Simulation summary

When Fm-3m Pd(100) on Fm-3m MgO(100) is calculated with r2SCAN+rVV10, the shortest nearest-neighbour distance across the interface is 2.29 angstrom and the interfacial dipole energy is 1.62 eV. When K2Mg3SiP4 [C222] is calculated with r2SCAN+SOC, the SOC-induced valence-band spin splitting is 0.00 meV and the conduction band spin-splitting energy is 1 meV. When rhombohedral CsTl₂AsCl₆ [R3̄, rhombohedral] is calculated with r2SCAN+rVV10, the conduction-band effective mass is 3.10 m₀. We ran TASK on Al4B2N2As3P [P1] and found that its E_onset (α = 10 μm⁻¹) is 3.229 eV, its power reflection coefficient at 589 nm is 24.45 %, its index of refraction at 589 nm is 2.956, its imaginary part of the refractive index at 589 nm is 0.042, its index of refraction at 193 nm is 2.781 and its imaginary part of the refractive index at 193 nm is 2.311. When Cu3Nb2O8 [P-1] is calculated with HISS (remark: not the ground state), the theoretical E_gap (HOMO-LUMO) is 3.834 eV and the largest single-site spin moment (m_max) is 0.792 μB. When it is measured, the ordered moment is 0.69 μB (triclinic, polar helicoidal magnetic phase, powder, for Cu, 1.6 K). We ran DFT-r2SCAN on tetragonal Ti₄NiAg [P4/mmm, tetragonal] (remark: metallic, and in good metals electrons carry most of the heat) and found that its B/G ratio is 2.35, its vl is 5.72 km s⁻¹, its transverse wave speed cT is 2.98 km s⁻¹, its average sound velocity is 3.34 km s⁻¹, its Debye temperature TD is 396 K and its κph,min is 1.0 W/(m K). We ran r2SCAN+U on cubic cesium manganese fluoride [Pm3̄m, cubic] and found that its antiferromagnetic ordering temperature is 56 K, its magnetic ordering temperature in the mean-field approximation is 79 K, its ΘCW is -88 K, its bandwidth of the spin-wave dispersion is 8.2 meV and its spin-wave velocity vsw (maximum) is 3.1 km s⁻¹. Measurements on CsMnF3 (P63/mmc) find a Néel temperature of 53.5 K (initial magnetic susceptibility) and a Curie-Weiss temperature of -91 K. When monoclinic GeBr₂ (germanium dibromide) [P2₁/c, monoclinic] is calculated with r2SCAN+rVV10, the 44 component of the elastic stiffness tensor in Voigt notation is 9.4 GPa, the 55 component of the elastic stiffness tensor in Voigt notation is 5.4 GPa, the 66 component of the elastic stiffness tensor in Voigt notation is 10.0 GPa, the 15 component of the elastic stiffness tensor in Voigt notation is -0.7 GPa, the 25 component of the elastic stiffness tensor in Voigt notation is 0.9 GPa and the 35 component of the elastic stiffness tensor in Voigt notation is -2.8 GPa. When holes in Ba3BiN [P63/mmc] is calculated with r2SCAN+SOC (remark: The undoped crystal's own electrons and holes change the coefficient by 10 μV/K or more up to 10¹⁸ per cm³ at 900 K, and the second set's often at heavier doping and lower temperature too. Those values hang on the gap, and on giving electrons and holes the same relaxation time. r2SCAN usually makes a gap too narrow. HSE06 gives these bands a gap of 0.99 eV), the maximum power factor divided by relaxation time at room temperature is 3.6 ×10¹⁰ W/(m K² s), the maximum power factor divided by relaxation time at 600 K is 10 ×10¹⁰ W/(m K² s) and the maximum power factor divided by relaxation time at 900 K is 20 ×10¹⁰ W/(m K² s). When monoclinic Ca₄Mg₃Ir₂ [C2/m, monoclinic] is calculated with DFT-r2SCAN, the formation energy from the elements is -0.30 eV atom⁻¹. We ran DFT-r2SCAN on hexagonal Sc₃FeGa₃Sn₂ [P6̄2m, hexagonal] and found that its number of electrons in occupied 3d states per Sc atom is 1.9, its DOS-weighted average of E − EF over occupied Sc 3d states is -1.78 eV, its number of electrons in occupied 3d states per Fe atom is 6.9, its DOS-weighted average of E − EF over occupied Fe 3d states is -1.46 eV, its number of electrons in occupied 4s states per Ga atom is 1.1 and its DOS-weighted average of E − EF over occupied Ga 4s states is -6.64 eV. We ran DFT-r2SCAN on tetragonal TbMn₂Ge₂ [I4/mmm, tetragonal] and found that its partial DOS of Tb 5d states at EF per eV and Tb atom is 0.65, its partial DOS of Mn 3d states at EF per eV and Mn atom is 0.58, its partial DOS of Ge 4s states at EF per eV and Ge atom is 0.029 and its partial DOS of Ge 4p states at EF per eV and Ge atom is 0.18. We ran DFT-r2SCAN on orthorhombic Au₅Zn₆Ga [Cmmm, orthorhombic] and found that its formation energy from the elements is -0.15 eV atom⁻¹. When tetragonal Hf₃Cu [P4/mmm, tetragonal] is calculated with DFT-r2SCAN, the Vzz(Cu) is -2.69 ×10²¹ V/m², the asymmetry parameter η of the Cu EFG tensor is 0.00, the magnitude of the Cu quadrupole coupling constant is 14.3 MHz and the maximum copper nuclear quadrupole resonance (NQR) frequency is 7.16 MHz. When orthorhombic SrSc₂S₄ [Pnma, orthorhombic] is calculated with r2SCAN+SOC, the Seebeck coefficient at zero doping and T = 900 K is -209 uV/K. When orthorhombic WFeB [Pnma, orthorhombic] is calculated with DFT-r2SCAN, the mass density is 13.25 g/cm³, the ΔE vs. competing phases is 14 meV/atom, the energy of cohesion is 6.58 eV atom⁻¹ and the Fermi-level density of states is 0.57 per eV per atom.